WNbSi (space group Pnma) was studied in PET-OMat-S (machine-learned potential), where its formation energy per atom equals -0.42 eV atom⁻¹. Al2In3As3P2 (space group Cm) was studied in DFT-r2SCAN, where its harmonic mean of the directional hole effective masses equals 0.201 m₀ and its Γ-point frequency of the computational cell's topmost phonon branch equals 416.4 1/cm. AgTbBaTe3 (space group Cmcm) was studied in DFT-HSE06, where its ε_inf equals 7.62, its RI equals 2.76, its birefringence Δn equals 0.144, its reflectivity below the band gap equals 0.219 and its high-frequency polarizability α∞ equals 31.6 Å³ per formula unit. Al2Ga4N5P (space group Cm) was studied in SG4, where its calculated gap between the highest occupied and lowest unoccupied levels equals 0.000 eV. Within DFT-r2SCAN, Y2Ni3 (space group Fdd2) is found to have a color coordinate L* of 80, a CIELAB a* of 1, a b* coordinate in CIELAB colour space of 3 and a chroma in the CIE L*a*b* colour space of 4. AgGdSrS3 (space group C2/m) was studied in DFT-r2SCAN, where its CBM effective mass equals 0.48 m₀. SnGa3In12 (space group Pmmm) was studied in DFT-r2SCAN, where its product of resistivity and electron mean free path along the least favourable axis equals 9.49 ×10⁻¹⁶ Ω m². Within DFT-r2SCAN, VCrB4 (space group Immm) is found to have an imaginary part of the interband dielectric function at 0.5 eV of 68, an imaginary part of the interband dielectric function at 0.75 eV of 57, an imaginary part of the interband dielectric function at 1 eV of 39, an imaginary part of the interband dielectric function at 1.25 eV of 30, an imaginary part of the interband dielectric function at 1.5 eV of 24 and an imaginary part of the interband dielectric function at 2 eV of 20. Within r²SCAN+rVV10, ZnTmCsSe3 (space group Cmcm) (at 600 K) is found to have a lattice thermal conductivity along the a axis within a single 100 nm grain of 1.1 W/m·K, a b-axis κph within one 100 nm crystallite of 0.31 W/m·K and a grain-interior phonon thermal conductivity parallel to c at 100 nm grain size of 0.70 W/m·K. Within DFT-r2SCAN, LaRh4Zn8 (space group I4/mmm) is found to have a 450 nm reflectance of 50 %, a 550 nm reflectance of 49 %, a 633 nm reflectance of 53 % and a 650 nm reflectance of 55 %. Within r²SCAN+rVV10 with HSE06 band edges, AlNbO4(20-1) covered by Si(100) is found to have a VBM of Si relative to AlNbO4 of 2.66 eV and a CBM of Si relative to AlNbO4 of -1.34 eV. RuNiCsCl6 (space group P312) was studied in r²SCAN+U+rVV10, where its formation energy per atom equals -1.17 eV atom⁻¹. CuFe2MnN (space group P4/mmm) was studied in DFT-r2SCAN, where its shear elastic modulus equals 57.4 GPa, its modulus of elasticity equals 155 GPa, its Poisson ratio equals 0.35, its ρ equals 7.20 g/cc, its hydrostatic bulk modulus equals 174 GPa and its universal anisotropy index A^U equals 2.3. Within DFT-r2SCAN, Ni6Mg2BC (space group Fm-3m) is found to have a logarithmic volume derivative of the magnetic moment of 2.54 and a hydrostatic bulk modulus of 174 GPa. LiFeAsO7C (space group P1) was studied in r²SCAN+U, where its mean Bader charge on lithium atoms equals 0.92 e, its mean Bader charge on iron atoms equals 2.00 e, its mean Bader charge on carbon atoms equals 2.43 e, its mean Bader charge on arsenic atoms equals 2.85 e and its mean Bader charge on oxygen atoms equals -1.17 e. Hydrogen at an interstitial site (H_i) in CsTeSe3 (space group P21/c) was studied in DD-RSH-CAM, where its (+/-) defect level above the top of the valence band equals 0.59 eV and its (+/-) defect level below the bottom of the conduction band equals 0.90 eV. AgMgCa (space group C2/m) was studied in DFT-r2SCAN, where its color coordinate L* equals 92, its CIELAB a* equals -1, its b* coordinate in CIELAB colour space equals 3 and its chroma in the CIE L*a*b* colour space equals 4. Within r²SCAN+rVV10, YICl (space group C2/m) is found to have a formation energy relative to the convex hull of 44 meV per atom, an E_coh of 4.30 eV atom⁻¹, a ρ of 4.44 g/cc and a formation energy with SOC of -1.917 eV atom⁻¹. GaSc2N3 (space group R3m) was studied in DFT-r2SCAN, where its magnetic moment per atom equals 0.00 μB/atom. Within r²SCAN+U, Au2Mn2O5 (space group C2) is found to have a magnetic moment per atom of 0.00 μB/atom. UCd2Na3O6 (space group C2/m) was studied in r²SCAN+U, where its magnitude of the U spin magnetic moment with spin-orbit coupling equals 0.85 μB and its total spin magnetic moment with spin-orbit coupling equals 0.95 μB per formula unit. Ni9CoHf2 (space group P4/mmm) was studied in DFT-r2SCAN, where its calculated band gap with SOC equals 0.00 eV. Within DFT-HSE06, AlRbTe2 (space group I4/mcm) is found to have a calculated direct band gap of 2.71 eV, a calculated band gap with SOC of 2.30 eV and a calculated SOC-corrected minimum direct gap of 2.70 eV. Within r²SCAN+rVV10, Bi2Ba6PS (space group P21/c) is found to have a principal component of the electric field gradient at the bismuth site of -12.1 ×10²¹ V/m², an EFG asymmetry parameter η at the Bi site of 0.47, a modulus of the bismuth nuclear quadrupole coupling e²Qq/h of 123 MHz, a highest Bi NQR frequency of 20.2 MHz, a principal component of the electric field gradient at the phosphorus site of -1.39 ×10²¹ V/m² and an EFG asymmetry parameter η at the P site of 0.91. MnGeN2 (space group R-3m) was studied in v2-sregTM (remark: not the ground state), where its calculated band gap Eg equals 0.00 eV. In the lab, MnGeN2 (Pna21) shows a band gap of 2.5 eV (powder, diffuse reflectance). PaCe2Rb3Te6 (space group C2/m) was studied in r²SCAN+rVV10, where its mean Bader charge on rubidium atoms equals 0.78 e, its mean Bader charge on cerium atoms equals 1.68 e, its mean Bader charge on protactinium atoms equals 1.87 e and its mean Bader charge on tellurium atoms equals -1.26 e. Within r²SCAN+DMFT at 600 K with a fixed double counting, LaFeGa6 (space group P4/mmm) (double counting: fixed, bands: r2scan, kelvin: 600) is found to have a magnetic-ion PDOS normalized to the total DOS at the poorer DMFT gap edge (0 when the gap is absent or determined by a wide band) of 0.00 %. orthorhombic FeBiO3 was studied in r²SCAN+U shifted to the HSE06 gap, where its refractive index n along [100] at λ = 589 nm equals 2.74, its real part of the refractive index for E ∥ b at 589 nm equals 2.74 and its index of refraction along c at a wavelength of 589 nm equals 2.78. Measurements on FeBiO3 (R3c) find a refractive index of 2.6 (film, at 635 nm, transmission). Measurements on FeBiO3 (rhombohedral 3m perovskite, R3c) find a refractive index of 2.836 (film, 47 nm, at 800 nm, in the basal plane, spectroscopic ellipsometry). Ru2LaSb2 (space group P4/nmm) was studied in DFT-r2SCAN, where its calculated band gap Eg equals 0.00 eV. Within r²SCAN+rVV10 with HSE06 band edges, a tellurium atom occupying an arsenic lattice site (Te_As) in Ca4As3 (space group Pbam) (site 4g at 0.14 0.86 0, in the growth that favours it most) (remark: further charges may be stable) is found to have a defect formation energy of the +1 charge state for EF at the valence band edge of -0.45 eV, a defect formation energy of the 0 charge state for EF at the valence band edge of 0.41 eV and a defect formation energy of the -1 charge state for EF at the valence band edge of 1.56 eV. Mn3Y2Sb3O14 (space group C2/m) was studied in r²SCAN+U, where its CBM effective mass equals 3.30 m₀. ZrSiTe4 (space group Cmc21) was studied in vdW-DF3-opt2, where its atomic volume equals 28.6 Å³/atom.